What is the ionization energy of zinc (Zn)? It is 906 kJ/mol. Argon (Ar)'s ionization energy is 1521 kJ/mol. What is the ionization energy of oxygen (O)? It is 1314 kJ/mol. The ionization energy of molybdenum (Mo) is 684 kJ/mol. Strontium (Sr)'s ionization energy is 549 kJ/mol. The element Cf has an ionization energy of 606 kJ/mol.